First-principles data

When tetragonal GaCuSi2P4 in I-4 is calculated with r2SCAN with the gap of HSE06, with independent particles, the maximum principal index of refraction at λ = 1550 nm is 3.29.
When hexagonal cadmium sulfide (-0.75% uniaxial strain along [1-100]) is calculated with HSE06, the lowest q = 0 optical phonon frequency ν_opt (minus sign if imaginary) is 45.32 cm-1.
We ran LDA on monoclinic ditellurium iodide (Te2I) in C2/m (+4.5% shear strain between [001] and [010]) and found that its calculated band gap is 0.25 eV. Experimentally, unstrained Te2I (phase not stated) has a band gap of 0.69 eV (single crystal, thermal gap from conductivity, electrical conductivity vs temperature).
When Cr2Al in I4/mmm is calculated with r2SCAN, the percentage of solar radiation absorbed by an opaque slab is 47 %, the luminous transmittance of a 10 nm thick film is 18 %, the spectral extent of optical hyperbolicity is 0.00 eV and the average interband contribution to Im(ε) in the 800–2500 nm range is 23.
We ran r2SCAN on rhombohedral Sn6In12Mg in R-3 and found that its In 5s PDOS at EF (states/eV/In atom) is 0.12, its In 5p PDOS at EF (states/eV/In atom) is 0.32, its Sn 5s PDOS at EF (states/eV/Sn atom) is 0.076 and its Sn 5p PDOS at EF (states/eV/Sn atom) is 0.43.
When AgPSe3 in C2/m is calculated with HSE06+SOC, the 900 K intrinsic carrier concentration is 2.9e+16 cm⁻³.
We ran PBEsol on monoclinic lead chromate (PbCrO4) in P21/c and found that its B0 is 46 GPa. In experiments on it, the bulk modulus is 57 GPa (powder, 295 K, X-ray diffraction in a diamond cell).
When hexagonal Cu4Hf3Si2 in P-62m is calculated with r2SCAN, the atomic volume is 14.9 Å³/atom.